Computed values

HSE06 gives a Si atom occupying an Al lattice site (SiAl) in hexagonal tungsten bronze-type AlF₃ (Wyckoff 8d, x = 0.25, y = 0.25, z = 0) a (+/−) CTL above the VBM of 8.53 eV and a (+/−) CTL below the CBM of 1.72 eV.

HSE06 predicts that cubic HgZn₇Te₈ [F4̄3m, cubic] has a cell volume per atom of 29.8 A^3/atom.

r2SCAN predicts that tetragonal VMo₄Si₃(101) surface [I4/mcm, tetragonal] (slab thickness = 10.7 Å) has a theoretical band-gap energy of 0.00 eV.

r²SCAN-L gives Zr3In [Pm-3n] a density of states within about 0.2 eV of the Fermi energy of 1.132 states/eV per atom.

PBEsol predicts that monoclinic BaPtSb₂ [P2/m, monoclinic] has a Hill-averaged Poisson ratio of 0.290, a polycrystalline longitudinal sound velocity of 3.192 km s⁻¹, a shear sound speed (polycrystalline) of 1.735 km s⁻¹ and a Debye temperature derived from elastic moduli of 189.5 K.

r2SCAN gives cubic Mg₃Ni₂Ga [Fd3̄m, cubic] a formation enthalpy of -0.30 eV atom⁻¹.

r²SCAN with HSE06 band edges predicts that a native Zr interstitial (Zrᵢ) in triclinic Y₄Zr₃O₁₂ [P1̄, triclinic] (defect formation energy minimized over growth conditions) has a ΔEf(q = -2) with the Fermi energy at the VBM of 15.37 eV.

PBEsol+D3(BJ) gives orthorhombic CsHg₂AlTe₄ [I222, orthorhombic] (remark: doubtful: it relaxed to a cell whose proportions differ from the given one's by over 8%) a theoretical band-gap energy of 0.60 eV.

r²SCAN+SOC predicts that holes in Sr5Ge2N6 [C2/c] has a Seebeck coefficient S at T = 600 K and doping concentration 1e+18 cm⁻³ of 685 μV/K, a Seebeck coefficient S at T = 600 K and doping concentration 1e+19 cm⁻³ of 487 μV/K, a Seebeck coefficient S at T = 600 K and doping concentration 1e+20 cm⁻³ of 290 μV/K and a Seebeck coefficient S at T = 600 K and doping concentration 1e+21 cm⁻³ of 110 μV/K.

r2SCAN predicts that monoclinic Cu₃PSe₃S(010) surface [Cm, monoclinic] (a half layer of CuSe termination above CuSe) has a work function of 5.23 eV.

r²SCAN+rVV10 shifted to the HSE06 gap predicts that C16H32Co3N6O16S2 [P-1] has a threshold energy for direct absorption of 1 per micrometer of 3.95 eV, a theoretical excess of the optical onset over the energy gap of 0.02 eV, a threshold energy for direct absorption of 10 per micrometer of 4.39 eV, a direct-transition absorption coefficient α(589 nm) of 0.00 per μm and an ideal PCE at 0.5 μm absorber thickness (direct transitions only) of 0.0 %.

G0W0 from r²SCAN gives orthorhombic BaHgSe₂ [Pmc2₁, orthorhombic] (geometry from r2SCAN plus rVV10 nonlocal correlation) a theoretical smallest direct band-gap energy Eg,dir of 1.91 eV. Measurements on it find a band gap of 1.56 eV (optical diffuse reflectance spectroscopy).

PBEsol gives cubic TiRhAuSn [F4̄3m, cubic] a density of states within about 0.2 eV of the Fermi energy of 0.728 states/eV per atom and an average Fermi velocity of 3.037 10⁵ m/s.

r²SCAN+rVV10 gives orthorhombic Nd(HSeO₃)(SeO₃)·2H₂O [P2₁2₁2₁, orthorhombic] a formation enthalpy of -1.48 eV atom⁻¹.

r2SCAN predicts that hexagonal YZnSi [P6̄m2, hexagonal] has a mean Y Bader volume of 16.1 Å3, a mean Zn Bader volume of 18.9 Å3 and a mean Si Bader volume of 23.7 Å3.

r²SCAN+rVV10 shifted to the HSE06 gap predicts that monoclinic C₁₆H₈I₂N₂O₂ [P2₁/c, monoclinic] has a long-wavelength index of refraction of 2.19, an optical dielectric constant of 4.80, a birefringence in the long-wavelength limit of 0.608, a birefringence Δn at 589 nm of 2.049 and a threshold energy for direct absorption of 1 per micrometer of 1.68 eV.

r²SCAN+rVV10 predicts that monoclinic YC [C2/m, monoclinic] has a logarithmic derivative of the magnetic moment with respect to volume of -6.43 and a bulk modulus B of 60.4 GPa.

r2SCAN predicts that monoclinic YNiRuIrPdZn [Cm, monoclinic] (remark: the magnetic order is undecided) has a maximum magnetic moment on an individual atom of 0.85 μ_B, a magnetization of 0.02 T and a magnitude of the spin polarization at the Fermi level of 4 %.

r2SCAN gives tetragonal Ba₂Sc₂O₅ [P4/mmm, tetragonal] a specific heat cv at 298 K of 0.422 kJ/(kg K).

r2SCAN gives Rh2Pt3Cu [P4/mmm] a formation enthalpy of -0.07 eV atom⁻¹.

r2SCAN predicts that tetragonal Sr₂CaBN₃(110) surface [P4/mmm, tetragonal] (Sr₂CaBN₃ termination above Sr₂CaBN₃, from the bulk band edges) has a VBM depth below vacuum of 2.35 eV.

r2SCAN gives orthorhombic HoNi₅Zn₇ [Imm2, orthorhombic] a cell volume per atom of 13.4 A^3/atom.

r2SCAN gives Na4CrIr3S8 [R-3m] a formation enthalpy of -0.94 eV atom⁻¹.

r²SCAN+rVV10 predicts that monoclinic SnS₂O₆F₂(111̄) surface [P2₁/c, monoclinic] has a specific surface energy of 0.26 J m⁻².